CsCl-type ruthenium monosilicide
functional: CHGNet 0.3.0 (machine-learned potential)
volume: 12.7 Å3/atom

KNaSb2S4 [P1]
functional: r2SCAN meta-GGA
volume: 28.2 Å3/atom

FrBaP [P4/nmm, #129]
functional: r2SCAN+rVV10
volume: 42.4 Å3/atom

YAgSb₂ [P4/nmm, #129]
functional: r2SCAN meta-GGA
volume: 24.6 Å3/atom

MnSe [P4/nmm]
functional: DFT (PBE)
volume: 21.7 Å3/atom
expt.: MnSe (P63mc): volume 24.70 Å³/atom (diffraction)

RhCuAl₂ [P3m1, #156]
functional: optB88-vdW
volume: 14.4 Å3/atom

colquiriite-type LiCaGaF₆
functional: r2SCAN meta-GGA
volume: 12.1 Å3/atom

InAlO₃ [I4/mcm, #140]
functional: DFT (PBE)
volume: 10.3 Å3/atom

LiAgHgI₄ [P222, #16]
functional: r2SCAN meta-GGA
volume: 37.8 Å3/atom

LaOs₂P₂ [I4/mmm, #139]
functional: DFT (PBE)
volume: 18.1 Å3/atom

Lu(H₂PO₂)₃ [R-3, #148]
functional: r2SCAN meta-GGA
volume: 12.2 Å3/atom

BaAcAl6 [Pmma]
functional: r2SCAN meta-GGA
volume: 25.2 Å3/atom

BiScMoO6 [Pca21]
functional: r2SCAN meta-GGA
volume: 12.7 Å3/atom

CaAl₂C₂ [P-3m1, #164]
functional: PET-OMat-S (machine-learned potential)
volume: 13.1 Å3/atom

LiYP₂S₆ [P-31c, #163]
functional: r2SCAN+D4
volume: 22.3 Å3/atom

ScPd2Be2 [I4/mmm]
functional: DFT (PBEsol)
volume: 13.8 Å3/atom